Simulation summary

tetragonal MgNaP [#129]; LAK; density: 2.07 g/cm³; energy above competing phases: 22 meV/atom
DyPd₂Si [Pnma, orthorhombic]; DFT-r2SCAN; interband ε2 (0.5 eV): 49; interband ε2 (0.75 eV): 35; interband ε2 (1 eV): 28; interband ε2 (1.25 eV): 27; interband ε2 (1.5 eV): 27; interband ε2 (2 eV): 23
monoclinic CuP$_{2}$ (copper diphosphide) [#14]; DFT-HSE06; calculated least direct gap: 1.56 eV; calculated band gap with spin-orbit coupling: 1.53 eV [measured: band gap = 1.55 eV (optical absorption edge at room temperature)]
zinc-blende MgSe [F-43m], at 1.5 GPa; PET-OMAD-S (machine-learned potential); bulk modulus: 53 GPa [measured: MgSe (Fm-3m): bulk modulus = 62.8 GPa (powder, energy-dispersive X-ray diffraction under pressure)]
monoclinic CrPSe$_{3}$S [#12]; r2SCAN+rVV10; rms displacement along one axis at 0 K (Cr): 0.044 Å; rms displacement along one axis at 0 K (P): 0.047 Å; rms displacement along one axis at 0 K (Se): 0.046 Å; rms displacement along one axis at 0 K (S): 0.051 Å
tetragonal Y$_{2}$BC$_{2}$ [#139]; DFT-r2SCAN; resistivity at 300 K of a square wire 8 nm wide in r2SCAN, with any correction for spin-orbit coupling: 22.8 μΩ cm; Drude lifetime of the electrons at 300 K: 9.6 fs; phonon-limited resistivity at 77 K by Ziman's formula in r2SCAN, with any correction for spin-orbit coupling: 2.86 μΩ cm; plasma energy in r2SCAN: 4.06 eV; rise of the phonon-limited resistivity with temperature at 300 K in r2SCAN, with any correction for spin-orbit coupling: 0.444 % per K; ratio of the highest to the lowest resistivity by direction in r2SCAN, with any correction for spin-orbit coupling: 3.29
tetragonal InRb$_{3}$Br$_{4}$ [#139]; r2SCAN+SOC; valence spin splitting: 0.00 meV; valence spin splitting coefficient α: 0.00 eV Å; conduction spin splitting: 0.00 meV; conduction spin splitting coefficient α: 0.00 eV Å
monoclinic Zn$_{2}$MnSiO$_{6}$H$_{2}$ [#14]; DFT-HSE06; sizes of the largest moments within atomic spheres (Mn): 4.28 μB
cubic AlZr$_{3}$ (1 1 0) surface [#221], top layer a half-occupied layer of ZrAl, then 2 Zr; DFT-r2SCAN; outer atoms move out from slab middle (Zr): -0.15 Å; outer atoms move out from slab middle (Al): -0.16 Å
hexagonal CuCNS [#186], -0.8% [1$\bar{1}$00] uniaxial strain; GLLB-SC (remark: doubtful); mean electron mass: 0.83 electron masses
monoclinic Ag$_{3}$TlLi$_{2}$Br$_{6}$ [#12]; r2SCAN+rVV10; energy above hull: 55 meV/atom; cohesive energy: 2.90 eV/atom; density: 5.54 g/cm³; formation energy with spin-orbit coupling: -0.886 eV/atom
rhombohedral AgKC$_{2}$N$_{2}$ [#166]; PET-OMAD-S (machine-learned potential); volume: 23.6 Å³ per atom [measured: AgKC2N2 (P-31c): volume = 23.02 Å³/atom (diffraction)]
tetragonal Al$_{4}$Mo$_{2}$Sc (1 0 1) surface [#139], 4.1 Å slab; PBEsol+DMFT; largest lasting moment of a d shell in the paramagnet: 0.098 μB; largest instantaneous moment of a d shell: 1.784 μB; mass enhancement of the quasiparticles: 1.040
monoclinic Ti$_{4}$Ag$_{2}$O$_{9}$ [#12]; r2SCAN+SOC; undoped conductivity over relaxation time (best conducting, 900 K): 0.00014 ×10¹⁸ per Ω m s; undoped conductivity over relaxation time (second, 900 K): 6.9e-06 ×10¹⁸ per Ω m s; undoped conductivity over relaxation time (third, 900 K): 5e-07 ×10¹⁸ per Ω m s
BaCa4Te5 [C2/m], at 600 K; r2SCAN+rVV10; median free path (heat carriers): 18 nm; median speed (heat carriers): 1.9 km/s; median lifetime (heat carriers): 8.5 ps
monoclinic CoMn$_{3}$As$_{4}$ [#10]; DFT-r2SCAN; volume: 16.5 Å³ per atom
hexagonal GaPdZr [#194]; DFT-r2SCAN; reflectance (450 nm): 49 %; reflectance (550 nm): 55 %; reflectance (633 nm): 52 %; reflectance (650 nm): 52 %
orthorhombic perovskite strontium metaplumbate; rSCAN; calculated band gap: 1.03 eV [measured: band gap = 1.76 eV (optical)]
trigonal IrAgCaF$_{6}$ [#163]; DFT-r2SCAN; shear modulus: 10.4 GPa; Young's modulus: 28.9 GPa; Poisson ratio: 0.38; density: 5.55 g/cm³; hydrostatic bulk modulus: 27.2 GPa; universal anisotropy index: 3.3
monoclinic C$_{2}$HgN$_{2}$Te$_{2}$ [#14]; DFT (LDA) (remark: doubtful: it includes the strain energy of another functional's geometry); energy of formation: 0.56 eV per atom
cubic Ca$_{2}$Nb$_{2}$O$_{7}$ (calcium pyroniobate) [#227]; DFT-HSE06; volume: 12.8 Å³ per atom [measured: volume = 12.56 Å³/atom (diffraction)]
film of cubic Rb$_{3}$AuO(110) on tetragonal CuInS$_{2}$(110); r2SCAN+rVV10 with HSE06 band edges; valence offset (film less substrate): 0.908 eV; conduction offset (film less substrate): 0.693 eV
tetragonal Pb$_{3}$Sr$_{2}$ [#127]; DFT-r2SCAN; superconducting gap: 0.32 meV; gap spread: 31 %; London penetration depth: 67 nm; coherence length: 240 nm; Sommerfeld coefficient with phonon enhancement: 10 mJ/(K² mol of formula units); states of both spins at Fermi level: 0.49 per eV per atom
orthorhombic ZnErCsSe$_{3}$ [#63]; DFT-HSE06 (remark: 4f levels left out); calculated least direct gap: 3.13 eV [measured: optical gap = 2.56 eV (for the face normal to the 10.9 Å axis, at an unstated temperature, by optical absorption, on a single crystal)]
orthorhombic AlGa$_{2}$V$_{3}$ [#65]; DFT-r2SCAN (remark: The state that began with all its spins parallel has lost its moments, and lies 75 meV per spin above this order in r2SCAN, which is far less than parallel spins do in the model. So its spins don't follow the model, and none of these values can be relied on); Neel temperature: 1560 K; mean field temperature: 2040 K; Curie Weiss temperature: -1610 K; magnon bandwidth: 669 meV
hexagonal Re$_{2}$Pr [#194]; DFT-r2SCAN; energy of formation: 0.09 eV per atom
CH/MoS$_{2}$ van der Waals heterostructure; r2SCAN+rVV10 with HSE06 band edges; electron barrier from the lower sheet into the upper: 3.10 eV
orthorhombic In$_{2}$O$_{3}$ (diindium trioxide) [#36], ε$_{biax}$ = -1.5% in the (001) plane; DFT-HSE06; longest distance from O to its first shell of neighbours: 2.086 Å; strain normal to the (001) plane: 0.965 %
monoclinic NbCa$_{7}$Si$_{2}$N$_{9}$ [#11], electron carriers; HSE06+SOC; Seebeck coefficient at 300 K (doping 1e+18 per cm³): -472 μV/K; Seebeck coefficient at 300 K (doping 1e+19 per cm³): -278 μV/K; Seebeck coefficient at 300 K (doping 1e+20 per cm³): -110 μV/K; Seebeck coefficient at 300 K (doping 1e+21 per cm³): -17 μV/K
trigonal CoFe$_{2}$ [#164]; r2SCAN+SOC; orbital moments (spins along c, Co): 0.073 μB; orbital moments (spins along a, Co): 0.070 μB
tetragonal Cu$_{3}$PO$_{4}$ (cuprous phosphate) [#121]; HSE06+SOC; undoped Seebeck coefficient (900 K): -596 μV/K
hexagonal ordered Si$_{0.5}$Sn$_{0.5}$ [#186], ε$_{biax}$ = +1% in the (0001) plane; DFT-HSE06; lowest optical phonon at the zone centre (negative if imaginary): 30.99 cm⁻¹